Computed values

orthorhombic Sr2Ge | r2SCAN meta-GGA | V/N: 34 Å3/atom [lab value: volume 33.67 Å³/atom (diffraction)]
InB4N3As2 (R3m) | MACE-MPA-0 (machine-learned potential) (remark: doubtful: it relaxed to a cell whose proportions differ from the given one's by over 8%) | V/N: 11 Å3/atom
Zr2Cu3Si (#166) | DFT (PBEsol) | V/N: 15 Å3/atom
Ta4AuC2As (#187) | PET-MAD-S 1.6 (machine-learned potential) | V/N: 14 Å3/atom
ordered Mg1.5Zn0.5Pd3 (#11) | r2SCAN meta-GGA | V/N: 15 Å3/atom
Ti2Ru2Au2Al (#139) | r2SCAN meta-GGA | V/N: 15 Å3/atom
Sc2GaAlN4 (#82), +1.5% uniaxial deformation along [110] | MACE-MPA-0 (machine-learned potential) | V/N: 13 Å3/atom
Ca3Au (#62) | r2SCAN meta-GGA | V/N: 33 Å3/atom [lab value: volume 33.03 Å³/atom (diffraction)]